Ag2CrZr2S6 (P2/c) was studied in HSE06, where its calculated band gap E_g equals 0.00 eV.
Holes in MgCdO2 (R-3m) was studied in r²SCAN + SOC, where its (S²σ/τ)_max at room temperature equals 83 ×10¹⁰ W/(m K² s), its (S²σ/τ)_max at T = 600 K equals 130 ×10¹⁰ W/(m K² s) and its (S²σ/τ)_max at T = 900 K equals 160 ×10¹⁰ W/(m K² s).
3R-AgInO2 (+2.4% uniaxial strain along [1-100]) was studied in LDA (remark: without LO-TO splitting), where its top zone-centre optical mode equals 622 cm^-1. In experiments on unstrained AgInO2 (3-layer polytype, R-3m), the highest zone-centre phonon is 614 cm⁻¹ (powder, Raman).
Mg2SeTe (R-3m) (-1.6% biaxial strain in the (0001) plane) was studied in HSE06, where its calculated direct gap E_g,dir equals 2.067 eV.
Within r²SCAN+rVV10, antifluorite Rb2S is found to have a gravimetric heat capacity at constant volume (298 K) of 0.360 kJ/(kg K).
Within r2SCAN, AuCdCe (P-62m) is found to have a CIE 1976 lightness of 78 and a b* (CIELAB color) of 1.
O-site C in β-Ga2O3 (C2/m) was studied in PBE0 (remark: C_O(+5) may not be converged), where its (5+/4+) charge transition level above the VBM equals 0.91 eV.
Hole-type charge carriers in CdCu2GeSe4 (Pc) was studied in r²SCAN + SOC (remark: The undoped crystal's own electrons and holes change the coefficient by 10 μV/K or more up to 10¹⁸ per cm³ at 300 K, up to 10¹⁹ at 600 K and up to 10²⁰ at 900 K, and the second set's often at heavier doping and lower temperature too. Those values, of which some even have their sign reversed, hang on the gap, and on giving electrons and holes the same relaxation time. r2SCAN usually makes a gap too narrow. HSE06 gives these bands a gap of 0.85 eV), where its peak thermoelectric power factor per relaxation time at room temperature for a thermopower magnitude of 100 μV/K or more equals 5.8 ×10¹⁰ W/(m K² s).